Computed values

CuDyOSe (space group P4/nmm)
functional: r2SCAN
r.m.s. amplitude of thermal vibration of Se along the c-axis at T = 298 K: 0.091 Å
u_rms,⊥c(Se, 298 K): 0.097 Å

Ag₄CaMg₈ (space group I4/mmm)
functional: r2SCAN
intensity reflection coefficient at 450 nm: 70 %
intensity reflection coefficient at 550 nm: 77 %
intensity reflection coefficient at 633 nm: 81 %
intensity reflection coefficient at 650 nm: 82 %

BaLaAlTiO6 (space group F-43m)
functional: r2SCAN
ρ: 6.28 g cm⁻³
cohesive energy per atom: 6.59 eV atom⁻¹

Sc₁₀Sn₃Te₃ (space group P6̄2m)
functional: r2SCAN
scandium 3d occupation number per atom: 2.0
Sc 3d-band center vs. EF (occupied states): -1.66 eV
tin 5s occupation number per atom: 1.4
Sn 5s-band center vs. EF (occupied states): -7.95 eV
tin 5p occupation number per atom: 3.4
Sn 5p-band center vs. EF (occupied states): -2.49 eV

Ca2NbMoO6 (space group P21/c)
functional: r²SCAN+U shifted to the HSE06 gap
calculated absorption threshold measured from the band-gap energy: 0.62 eV
direct absorption edge (α = 10 μm⁻¹): 2.70 eV
direct optical absorption coefficient α at λ = 589 nm: 0.00 per μm
ideal solar cell efficiency η (thickness L = 0.5 μm, direct absorption): 9.7 %

Br₆MgTc (space group P3̄1m)
functional: r²SCAN+rVV10 shifted to the HSE06 gap
calculated absorption threshold measured from the band-gap energy: 0.23 eV
direct absorption edge (α = 10 μm⁻¹): 2.96 eV
direct optical absorption coefficient α at λ = 589 nm: 0.00 per μm
ideal solar cell efficiency η (thickness L = 0.5 μm, direct absorption): 8.9 %

Ba2SrYS4 (space group P2/m)
functional: r²SCAN+rVV10
intensity reflection coefficient at 450 nm: 12 %
intensity reflection coefficient at 550 nm: 7 %
intensity reflection coefficient at 633 nm: 4 %
intensity reflection coefficient at 650 nm: 3 %

LaSe₄Y₃ (space group Pm3̄m)
functional: r²SCAN+rVV10
interband part of Im ε(ω) at a photon energy of 0.5 eV: 6.3
interband part of Im ε(ω) at a photon energy of 0.75 eV: 2.8
interband part of Im ε(ω) at a photon energy of 1 eV: 2.4
interband part of Im ε(ω) at a photon energy of 1.25 eV: 2.2
interband part of Im ε(ω) at a photon energy of 1.5 eV: 2.0
interband part of Im ε(ω) at a photon energy of 2 eV: 2.0

La3B2N3 (space group P2/m)
functional: r2SCAN
boron electric field gradient (Vzz): -2.17 ×10²¹ V/m²
EFG asymmetry parameter η at the B site: 0.24
magnitude of CQ(B): 2.13 MHz
highest pure quadrupole resonance frequency of boron: 1.08 MHz

NaCuZrS3 (space group Cmcm)
functional: r2SCAN
energy separation between the two highest valence bands: 0.21 eV

CoBr2·2H2O (space group C2/m)
functional: r²SCAN+U+rVV10 and PBEsol+U
frequency of the strongest IR mode: 3576 cm-1
maximum IR mode intensity: 3553 km/mol
sum of IR intensities: 7577 km/mol
maximum polar LO phonon wavenumber: 3631 cm-1

F₂O₆P₂Sn (space group P3̄)
functional: GW (G0W0 from r²SCAN)
calculated band gap: 8.40 eV

HfS₃Sn (space group P2₁/m)
functional: r²SCAN+rVV10
E_form: -1.21 eV atom⁻¹

TiNBr (titanium nitride bromide) (space group R3̄m), cell parameters taken from ZrNBr
functional: LDA
remark: without LO-TO splitting
maximum zone-center phonon frequency (no LO-TO splitting): 737 cm-1

Ba3CrHf2O9 (space group C2/m)
functional: r²SCAN+U
one-dimensional rms displacement of Ba atoms at 0 K: 0.034 Å
one-dimensional rms displacement of Cr atoms at 0 K: 0.036 Å
one-dimensional rms displacement of Hf atoms at 0 K: 0.026 Å
one-dimensional rms displacement of O atoms at 0 K: 0.057 Å

NiAs on CdSe(10-10)
functional: r²SCAN with HSE06 band edges
remark: this method failed a lab check: a barrier's change between two contacts on one III–V crystal; this method failed a lab check: a barrier's change between two nitrides or other such compounds on Si or Ge
electron injection barrier: 0.252 eV
hole injection barrier: 1.16 eV

hafnium indium carbide MAX phase (space group P6₃/mmc)
functional: r2SCAN
300 K lattice-scattering resistivity in the basal plane: 9.087 uOhm cm
ρc (phonon-limited, 300 K): 44.97 uOhm cm
e-ph coupling constant: 0.173
electron mean free path (EMFP) at 300 K: 16.43 nm
observed: resistivity 19 μΩ cm (300 K), resistivity 20 μΩ cm (polycrystal, 295 K)

SnS (tin(II) sulfide) (space group Fddd)
functional: r²SCAN+rVV10
tin electric field gradient (Vzz): -12.5 ×10²¹ V/m²
EFG asymmetry parameter η at the Sn site: 0.52
sulfur electric field gradient (Vzz): -0.69 ×10²¹ V/m²
EFG asymmetry parameter η at the S site: 0.09
magnitude of CQ(S): 1.16 MHz
highest pure quadrupole resonance frequency of sulfur: 0.579 MHz

AgF₂ (silver difluoride) (space group Pbcn)
functional: r²SCAN+rVV10 shifted to the HSE06 gap
calculated absorption threshold measured from the band-gap energy: 0.01 eV
direct absorption edge (α = 10 μm⁻¹): 2.66 eV
direct optical absorption coefficient α at λ = 589 nm: 0.00 per μm
ideal solar cell efficiency η (thickness L = 0.5 μm, direct absorption): 10.4 %

CuMnSi₂Zr (space group I4̄m2)
functional: r2SCAN
silicon 3p occupation number per atom: 3.2
Si 3p-band center vs. EF (occupied states): -4.06 eV

BrCsF (space group I4/mmm)
functional: r²SCAN and r²SCAN+rVV10
total (electronic + ionic) dielectric constant: 8.8

CuLi₂RbSe₂ (space group I4/mmm)
functional: r²SCAN+rVV10
in-plane (ab) hole effective mass: 1.9 m_e
hole eff. mass (c direction): 0.62 m_e

Ge₃HfPd₃Sc₂ (space group Amm2)
functional: r2SCAN
calculated band gap: 0.00 eV

Pb₂ZrTiO₆ (PZT 50/50) (space group R3m), n-type carriers
functional: r²SCAN + SOC
S (600 K, doping 1e+18 cm⁻³): -765 μV/K
S (600 K, doping 1e+19 cm⁻³): -567 μV/K
S (600 K, doping 1e+20 cm⁻³): -370 μV/K
S (600 K, doping 1e+21 cm⁻³): -183 μV/K